According to r²SCAN, quasi-harmonic to first order, lanthanum orthoniobate (space group P21/c, monoclinic) has a mean linear thermal expansion coefficient at 300 K from r2SCAN of 7.7 ×10⁻⁶ K⁻¹, a r2SCAN average linear TEC in the range 300–1000 K of 8.6 ×10⁻⁶ K⁻¹, a Grüneisen γ (300 K, r²SCAN) of 1.21, a r2SCAN thermal pressure coefficient at 300 K of 2.86 MPa/K, a coefficient of thermal expansion α_a in the a direction at 300 K calculated with r2SCAN of 9.7 ×10⁻⁶ K⁻¹ and a coefficient of thermal expansion α_b in the b direction at 300 K calculated with r2SCAN of 10.8 ×10⁻⁶ K⁻¹. In the lab, LaNbO4 (C2/c) shows a linear thermal expansion coefficient of 16 10⁻⁶/K (polycrystal, 100% dense, 323 to 773 K, dilatometry). In the lab, LaNbO4 (fergusonite, C2/c) shows a linear thermal expansion coefficient of 17.3 10⁻⁶/K (298 to 773 K, undoped, from unit cell expansion, HT-XRD).